Reported measurements

Researchers measured YFeB4 (Pbam, Z = 4, polycrystal, powder X-ray diffraction) and found that its unit cell volume is 229.7 Å³. When V2MgO4 (spinel structure, Fd-3m, Z = 8) is measured, the unit cell volume is 590.6 Å³. When LaSbS2Br2 (P21/c, Z = 8, diffraction) is measured, the unit cell volume is 1367 Å³. Researchers measured Co2AlO4 (alloy, Fd-3m, Z = 8, powder XRD) and found that its unit cell volume is 528.7 Å³. When MnTe (P63/mmc, Z = 2, diffraction) is measured, the unit cell volume is 106.5 Å³. When CsHoSiS4 (P212121, Z = 4, powder XRD refinement) is measured, the unit cell volume is 741.7 Å³. Researchers measured Sc2In (P63/mmc, Z = 2, powder) and found that its unit cell volume is 139.1 Å³. Researchers measured Eu2Mo5O18 (Pbcn, Z = 4, 296 K, diffraction) and found that its unit cell volume is 1709 Å³. When SrHF (PbCl2-type (cotunnite), partial H/F order, Pnma, Z = 4, 300 K, Pnma setting, powder neutron diffraction) is measured, the unit cell volume is 180.4 Å³. Researchers measured Zr2SnC (P63/mmc, Z = 2) and found that its unit cell volume is 142.7 Å³. Researchers measured NiH9C4NO6 (Pnma, 84 atoms per cell, 100 K, diffraction) and found that its unit cell volume is 761.9 Å³. Researchers measured NaSi (C2/c, 32 atoms per cell, 293 K, diffraction) and found that its unit cell volume is 775.3 Å³. Researchers measured GdGa3Cu (I4mm, Z = 2, 293 K, diffraction) and found that its unit cell volume is 178.7 Å³. Researchers measured CeSb2 (Cmce, Z = 8, 300 K, synchrotron powder X-ray diffraction) and found that its unit cell volume is 707.3 Å³. When Tb2Te4O11 (C2/c, 68 atoms per cell, diffraction) is measured, the unit cell volume is 988.9 Å³. When AgFe3(SO4)2(OH)6 (argentojarosite, R-3m, hexagonal axes, 78 atoms per cell, synthetic, 96 mol % Ag) is measured, the unit cell volume is 773.9 Å³.